[r2SCAN+rVV10] tetragonal Ag1 In1 Te2 (P4̄m2): conduction-band density-of-states effective mass = 0.051 m_0, effective density of states in the conduction band at 300 K = 2.9e+17 cm^-3, energy separation between the two lowest conduction bands = 1.66 eV, hole effective mass = 0.44 m_0, hole density-of-states effective mass = 1.0 m_0, effective density of states in the valence band at 300 K = 2.5e+19 cm^-3
[r²SCAN] triclinic Co1 La11 Ni1 Sb10 Te1 (P1): volume = 32.6 Å^3/atom
[r²SCAN] monoclinic Mn1 Ru5 (Cm): NN Mn–Ru separation = 2.61 Å, distance between nearest ruthenium atoms = 2.62 Å
[HSE] PtNi3 (R-3m): DOS near E_F (about ±0.4 eV) = 0.454 states/eV per atom, degree of spin polarisation around E_F = -63.39 %, max. atomic spin moment m_s = 1.236 Bohr magnetons
[GGA-PBEsol] monoclinic Au2 Na2 O4 Pb1 Sn1 (C2), on the lattice of Ag2Au2SnPbO4: ⟨d_NN⟩ = 2.088 Å, mean Na-site bond distance (CN = 2) = 2.238 Å
[r²SCAN] triclinic Ag13 Ga2 (P1̄): gallium electric field gradient (V_zz) = -1.42 ×10²¹ V/m², asymmetry parameter η of the Ga EFG tensor = 0.79, magnitude of the Ga quadrupole coupling constant = 5.88 MHz, frequency of the uppermost Ga NQR line = 3.23 MHz
[r²SCAN] (100)-oriented tetragonal Cl2 Cu2 O5 Te2 surface (P4̄), terminated by half a layer of O, with Cl beneath: sphere-integrated magnetic moment of the topmost copper atoms = 0.64 Bohr magnetons
[GGA-PBEsol] tetragonal Ga1 In1 Te4 Zn1 (I4̄): calculated band gap = 0.94 eV
[r2SCAN+rVV10] K3TlBr4 (I4/mmm): thallium electric field gradient (V_zz) = 2.30 ×10²¹ V/m², asymmetry parameter η of the Tl EFG tensor = 0.00
[PET-OMat-S (machine-learned potential)] hexagonal Al3 Pt2 (P6₃/mmc): E_f = -0.85 eV atom⁻¹ [experiment: Al3 Pt2 (P-3m1): formation enthalpy = -475 kJ/mol (quoted from the de Boer and Pretorius compilations)]
[HSE] orthorhombic Be1 Fe1 Si1 (Fdd2): calculated band gap = 1.53 eV
[r²SCAN] orthorhombic Fe14 Ga1 Zn1 (Cmmm): plasma energy = 5.09 eV, square root of the mean-square Fermi velocity = 4.94 ×10⁵ m/s, ρ·λ = 11.5 ×10⁻¹⁶ Ω m², plasma frequency along the direction where it is lowest = 4.85 eV, Drude plasma energy (maximum over directions) = 5.54 eV, resistivity–mean free path product along the best axis = 8.72 ×10⁻¹⁶ Ω m²
[r²SCAN] (011̄8)-oriented rhombohedral Ca3 Hf3 Mg1 O12 Zr1 surface (R3): surface formation energy = 1.11 J m-2
[r²SCAN] BiPt3O8 (P63mc), at 300 K: median mean free path Λ of thermal energy carriers = 100 nm, median v_g of heat-carrying phonons = 2.3 km/s, thermal-conductivity-weighted median phonon lifetime = 35 ps
[DFT-LDA] MgZn3Zr4Bi4 (I4mm): DOS near E_F (about ±0.4 eV) = 0.480 states/eV per atom
[GGA-PBEsol] tetragonal Al4 Ca1 Ga3 (P4/mmm): volume = 19.3 Å^3/atom